Computed values

compound & space group & case & theory & remark & result & experimental value \\
\hline
Fe$_5$Al$_8$ & No. 217 & Hg$_\text{Al}$ center (11-fold site), site fraction 1/16 & DFT-PBEsol & - & D(E) averaged from about 0.4 eV below to about 0.4 eV above E$_F$ 0.540 states/eV per atom; spin polarization P close to the Fermi level -45.14 %; total magnetic moment per cell 15.07 μ_B; largest atomic spin magnetic moment 1.879 μ_B & - \\
amorphous Al$_{0.7}$Ti$_{0.3}$O$_{1.65}$/GaN stack & - & - & DFT-r2SCAN & a learned potential made the glass & volumetric mass density of the gate dielectric 3.06 g/cm³; optical dielectric constant of the insulator 3.24 & - \\
Sc4Co2RhGa & R-3m & - & DFT-r2SCAN & - & Ga 4s electron count per atom (filled states) 1.3; occupied Ga 4s band center relative to the Fermi level -6.57 eV; Ga 4p electron count per atom (filled states) 2.9; occupied Ga 4p band center relative to the Fermi level -2.17 eV & - \\
Pt$_2$B & No. 123 & - & DFT-HSE06 & - & V/N 12.8 Å^3/atom & - \\
Bi2TeS2 & R3m & - & r2SCAN+D4 & - & misfit strain for the best simple symmetry-preserving match to hexagonal BN(0001) 4.57 % & - \\
InVO$_2$(SeO$_3$)$_2$ & No. 6 & hole transport & r2SCAN+SOC & - & S at carrier concentration 1e+18 cm⁻³ and T = 600 K 706 μV K⁻¹; S at carrier concentration 1e+19 cm⁻³ and T = 600 K 508 μV K⁻¹; S at carrier concentration 1e+20 cm⁻³ and T = 600 K 311 μV K⁻¹; S at carrier concentration 1e+21 cm⁻³ and T = 600 K 132 μV K⁻¹ & - \\
CrFe$_4$Pd & No. 216 & - & DFT-r2SCAN & - & ε$_2$ at 3 eV excluding the intraband (Drude) term 16; ε$_2$ at 5 eV excluding the intraband (Drude) term 8.0 & - \\
AgAlSe$_2$ & No. 156 & uniaxial [1$\bar{1}$00] strain of +1% & DD-RSH-CAM & - & computed minimum direct band gap 2.027 eV & unstrained AgAlSe2 (I-42d): band gap 2.55 eV \\
C$_{16}$H$_{11}$N$_2$OP & No. 2 & - & r2SCAN+SOC & - & bandgap (r2SCAN, SOC included) 3.00 eV & - \\
Ca2Pt3CuAl4 & P-4m2 & - & DFT-r2SCAN & - & modulus of elasticity in shear 22.5 GPa; elastic modulus 63.1 GPa; ν 0.40; crystallographic density D$_x$ 7.51 g/cm³; bulk modulus under hydrostatic loading 104 GPa; A$_U$ 0.42 & - \\
glassy Y$_{0.65}$Zr$_{0.19}$Hf$_{0.1}$Ta$_{0.06}$O$_{1.705}$ & - & - & r2SCAN+rVV10 & a learned potential made the glass; this method failed its lab check; its conductivities tend to be low & κ$_{AF}$ at 100 K 0.478 W/mK; κ$_{AF}$ at 150 K 0.656 W/mK; κ$_{AF}$ at 200 K 0.777 W/mK; κ$_{AF}$ at 250 K 0.859 W/mK; κ$_{AF}$ at 400 K 0.982 W/mK; κ$_{AF}$ at 500 K 1.02 W/mK & - \\
MgHf$_3$Co$_4$ & No. 166 & - & DFT-r2SCAN & - & ρ × λ (worst axis) 17.6 ×10⁻¹⁶ Ω m²; transport spin polarization 75 % & - \\
Nd$_3$Pt$_4$ & No. 148 & - & DFT-r2SCAN & - & Pt–Pt nearest-neighbor distance 2.90 Å; shortest Nd–Pt bond length 2.91 Å & - \\
Mn$_2$CoGe & No. 44 & dilute B$_\text{Ge}$ center & DFT-r2SCAN & with a chemical potential of -0.23 eV for the replaced atom & dissolution energy from the elemental solute 0.81 eV & - \\
chalcopyrite CuGaS$_2$ & - & - & r2SCAN+D3 & - & elastic stiffness constant C$_{33}$ 123 GPa; elastic stiffness constant C$_{44}$ 54.9 GPa; elastic stiffness constant C$_{66}$ 55.4 GPa & - \\
CaIr$_5$P$_2$ & No. 71 & - & DFT-r2SCAN & - & ρ × λ (worst axis) 23.3 ×10⁻¹⁶ Ω m² & - \\
CsKTeCl$_4$I$_2$ & No. 119 & - & WC & - & mixing energy relative to Cs$_2$TeCl$_4$I$_2$ and K$_2$TeCl$_4$I$_2$ in the I4/mmm structure 2.432 meV per atom & - \\
C$_4$H$_4$O$_6$Pb & No. 19 & - & r2SCAN+rVV10 & - & Pb-site V$_{zz}$ 7.43 ×10²¹ V/m²; EFG asymmetry (Pb) 0.78 & - \\
CaTi$_2$F$_{10}$ & No. 5 & - & DFT-r2SCAN & - & enthalpy of formation -3.77 eV atom⁻¹ & - \\
Ag$_5$In$_3$ & No. 65 & - & DFT-r2SCAN & - & L* value 92; a* 0.00; b* value 3; chroma in the CIE L*a*b* colour space 3 & - \\
orthorhombic InVO$_4$ & - & Sn$_\text{In}$ center & r2SCAN with HSE06 band edges & - & ZPL position for hole capture by a center of charge 0 3.81 eV; relaxation energy for hole capture in charge state 0 0.43 eV; ⟨ħω⟩ (h⁺ capture, initial q = 0) 82 meV; lower limit on the Huang–Rhys factor for hole capture by a center of charge 0 5.3; classical nonradiative hole-trapping barrier (defect charge 0 before capture) 6.54 eV; E$_{em}$ (radiative h⁺ capture, initial charge 0) 3.37 eV & - \\
glassy Zr–Si–O (16.7 at.% Zr, 16.7 at.% Si and 66.7 at.% O) & - & electrons trapped by the film itself, arithmetic mean over sites & DFT-HSE06 & this method failed its lab check; a learned potential made the glass & (0/−) defect level above the top of the valence band 5.01 eV; (0/−) defect level below the bottom of the conduction band 0.56 eV; (−/2−) defect level above the top of the valence band 5.19 eV; (−/2−) defect level below the bottom of the conduction band 0.38 eV; (0/2−) defect level above the top of the valence band 5.10 eV; (0/2−) defect level below the bottom of the conduction band 0.47 eV & - \\
AcRuAsH & No. 129 & - & DFT-r2SCAN & - & computed energy band gap 0.00 eV & - \\
TaVIn & No. 74 & - & PBEsol+DMFT & - & maximum dynamically screened moment of a d shell in the paramagnetic state 0.326 μ_B; largest instantaneous d-electron local moment 1.951 μ_B; quasiparticle mass enhancement 1.224 & - \\